Computed values

We ran GGA-PBE on lanthanum iron silicide (LaFeSi) (I41md) and found that its average DOS within approximately ±0.2 eV of the Fermi level is 1.232 states/eV per atom, its degree of spin polarisation around E_F is -42.57 % and its maximum site-projected spin moment is 1.771 μB.
We ran HSE06@PBE on zincblende cadmium sulfide (F-43m) and found that its computed energy band gap is 2.02 eV. Measurements on it find a band gap of 2.42 eV (sphalerite, 298 K).
We ran GGA-PBE on lanthanum iridium boride (LaIr3B2) (P6/mmm) and found that its mass per unit volume is 14.51 g/cc, its formation energy with respect to competing phases is 23 meV atom⁻¹, its cohesion energy is 7.09 eV/atom and its density of states at the Fermi level is 0.36 per eV per atom.
When ReIrGa4 intermetallic (F222) is calculated with r²SCAN, the volume per atom is 14.4 Å^3/atom.
We ran r²SCAN on CsRb2KW2O8 (P-3m1) and found that its volume per atom is 20.9 Å^3/atom.
We ran GLLB-SC on Tl3F2Br (P-6m2) and found that its electron effective mass m* is 0.50 m₀.
When BaAl2S4 (Cccm) is calculated with GGA-PBE, the mass per unit volume is 2.89 g/cc, the formation energy with respect to competing phases is -61 meV atom⁻¹ and the cohesion energy is 4.51 eV/atom.
When scandium zirconium telluride (Sc8ZrTe) (Cmc21) is calculated with GGA-PBEsol, the volume per atom is 23.2 Å^3/atom.
We ran r2SCAN+rVV10 on calcium indium selenide (CaInSe2) (P4/nmm) and found that its mass per unit volume is 5.09 g/cc, its formation energy with respect to competing phases is 77 meV atom⁻¹, its cohesion energy is 3.98 eV/atom and its density of states at the Fermi level is 0.18 per eV per atom.
We ran r2SCAN+D4 on Ac2CCl2 (R-3m) and found that its enthalpy of formation is -1.55 eV/atom.
We ran HSE on indium aluminum phosphide (In3AlP4) (P3m1) and found that its computed lowest direct bandgap is 1.983 eV. Experimentally, In3AlP4 (alloy, P63mc) has a band gap of 2.05 eV (nanostructure, 300 K, cathodoluminescence).
When PZT 50/50 (Pb2ZrTiO6) (Pmm2) (uniaxial [001] strain of +2%) is calculated with HSE, the computed energy band gap is 3.70 eV.